Crystal, Symmetry, System, Method, Remark, Result, lab value
L21 Au2ErIn, -, -, r2SCAN, -, imaginary part of the interband dielectric function at 0.5 eV 16; imaginary part of the interband dielectric function at 0.75 eV 47; imaginary part of the interband dielectric function at 1 eV 46; imaginary part of the interband dielectric function at 1.25 eV 38; imaginary part of the interband dielectric function at 1.5 eV 34; imaginary part of the interband dielectric function at 2 eV 10, -
C9H10NO12Tb, P-1, -, r2SCAN+rVV10, -, minimum H–O interatomic distance 0.97 Å; minimum H–C interatomic distance 1.09 Å; minimum C–O interatomic distance 1.23 Å; minimum N–C interatomic distance 1.33 Å; nearest-neighbour C–C distance 1.39 Å; minimum Tb–O interatomic distance 2.32 Å, -
ClF2Rb3, Immm, -, r2SCAN+rVV10, -, atomic volume 27.1 Å3/atom, -
HfIn6Zr, I4mm, 1/1 SL, PBEsol, -, E_f -0.24 eV atom⁻¹, -
AsGe2P3Zn2, C2, -, strained cells' stresses (r2SCAN), -, AMSET input longitudinal modulus 150 GPa, -
Cu25Nb18.8Ni18.8Ti18.8Zr18.8 glass, -, -, r2SCAN, a learned potential made the glass; this method failed its lab check, total thermal conductivity at 100 K 2.05 W/(m·K); total thermal conductivity at 150 K 2.91 W/(m·K); total thermal conductivity at 200 K 3.73 W/(m·K); total thermal conductivity at 250 K 4.54 W/(m·K); total thermal conductivity at 400 K 6.95 W/(m·K); total thermal conductivity at 500 K 8.56 W/(m·K), -
Pd6ScSn, Fm-3m, -, r2SCAN, -, atomic volume 15.8 Å3/atom, -
Ga5Ru4Ti(0001) surface, P-3m1, -, RPBE, -, H adsorption energy (RPBE) -0.52 eV, -
PbBPO5, P3121, electrons, r2SCAN+SOC, -, absolute Seebeck coefficient S(T = 900 K) at doping level N = 1e+18 cm⁻³ -758 μV/K; absolute Seebeck coefficient S(T = 900 K) at doping level N = 1e+19 cm⁻³ -560 μV/K; absolute Seebeck coefficient S(T = 900 K) at doping level N = 1e+20 cm⁻³ -362 μV/K; absolute Seebeck coefficient S(T = 900 K) at doping level N = 1e+21 cm⁻³ -168 μV/K, -
Ge2Pt4Sr, P4_2/mnm, -, r2SCAN, -, computed Eg^SOC 0.00 eV, -
CdZn4S3Te2, R3m, -0.75% biaxial strain in the (11-20) plane, Stillinger-Weber (force field), -, strain-induced change in total energy 1.244 meV/atom; mean in-plane stress σ∥ (positive = tensile) -1.105 GPa, -
Al4Pu, Imma, -, r2SCAN, -, maximum ρλ over the transport axes 39.3 ×10⁻¹⁶ Ω m², -
NbRuTa2, P4/mmm, -, r2SCAN, -, real part of the dielectric function at 633 nm 0.57; ε″(633 nm) 39, -
CoFe, Cmmm, -, r2SCAN, -, DOS at the Fermi level 0.48 per eV per atom, -
L12 CrPt3, Pm-3m, -, SCAN+rVV10, -, DOS near EF (about ±0.4 eV) 1.026 states/eV per atom; spin polarization around the Fermi energy 53.17 %; largest local magnetic moment (spin contribution) 3.127 μB, "ordered moment 2.88 μB (for Cr, polarized neutron diffraction)"
GeSnTe3, P-31m, -, r2SCAN+rVV10, -, absorption cross section per unit volume of a small sphere in water from 400 to 700 nm 8.5 μm²/μm³; absorption cross section per unit volume of a small sphere in water from 700 to 1350 nm 3.9 μm²/μm³, -
MoNbS3Se, Pm, "nanosheet, 2-layer stack", r2SCAN+D3(BJ), -, mean distance to the closest neighbouring atom 2.442 Å; thickness excluding van der Waals radii 9.360 Å; avg. interlayer spacing 6.114 Å, -
C2Ga2Mo3V, P3m1, -, r2SCAN, -, molecular-field ordering temperature 107 K; Curie–Weiss temperature 107 K; energy span of the magnon dispersion 151 meV, -
F6PdRb2, Fm-3m, Sr_Rb, r2SCAN with HSE06 band edges, "further charges may be stable; Its formation energy is below zero at every Fermi level, so either the crystal takes up this defect in bulk, or a competing phase that would limit it isn't listed", unpaired-electron count n_unp at a net charge of +1 0.00; unpaired-electron count n_unp at a net charge of 0 1, -
Hf0.7Sc0.18Al0.12O0.74N0.74 glass, -, -, r2SCAN+rVV10, a learned potential made the glass, average Al Born effective charge Z* 2.92 e; average Hf Born effective charge Z* 4.80 e; average N Born effective charge Z* -3.27 e; average O Born effective charge Z* -2.66 e; average Sc Born effective charge Z* 3.81 e, -
B2Mn5Sc2Ta, P4/mbm, -, r2SCAN+SOC, -, magnetization due to electron spin 0.86 T, -
I222 Ag2BaSnS4(001) on P63mc CdS(11-20), -, -, r2SCAN+rVV10 with HSE06 band edges, -, valence band lineup (Ag2BaSnS4 measured from CdS) 1.32 eV; conduction band lineup (Ag2BaSnS4 measured from CdS) 0.45 eV, -
BiSb2Se3Y6, C2/m, -, r2SCAN+rVV10, -, mean Bader charge on yttrium atoms 1.71 e; mean Bader charge on bismuth atoms -1.72 e; mean Bader charge on antimony atoms -1.84 e; mean Bader charge on selenium atoms -1.62 e, -
BaMn2Bi2, I4/mmm, -, r2SCAN+rVV10, -, centroid of the Ba-projected phonon DOS 65 1/cm; centroid of the Mn-projected phonon DOS 147 1/cm; centroid of the Bi-projected phonon DOS 77 1/cm, -
Ba2Cr2Ti4O13, C2/m, -, HSE06, -, size of the largest magnetic moment inside any chromium atomic sphere 2.38 μB, -
C5H2Cl3N, P21/c, -, r2SCAN+rVV10, -, atomic volume 14.4 Å3/atom, "volume 15.49 Å³/atom (298 K, diffraction)"
Au2Cu5Pd5, C2/m, -, r2SCAN, -, atomic volume 14.0 Å3/atom, -
AlAu6In, P4/mmm, -, PBEsol, -, E_f -0.17 eV atom⁻¹, -
Ca6InO8, Fm-3m, -, r2SCAN, -, Curie temperature (Tc) 93 K; molecular-field ordering temperature 159 K; Curie–Weiss temperature 159 K; energy span of the magnon dispersion 687 meV, -
Ga7N3P4, Cm, "Pb_Ga (site 4 of 7), substituted fraction x = 1/21", HSE06, -, computed HOMO-LUMO energy gap ΔEHL 0.000 eV, -
HfN4Y2Zr, P2/m, "Zr_Hf^{×}, 32-atom supercell", HSE12s, -, DOS near EF (about ±0.4 eV) 0.196 states/eV per atom, -
CuScZr, Fmmm, -, r2SCAN, -, reflectivity for light of wavelength 450 nm 54 %; reflectivity for light of wavelength 550 nm 60 %; reflectivity for light of wavelength 633 nm 71 %; reflectivity for light of wavelength 650 nm 71 %, -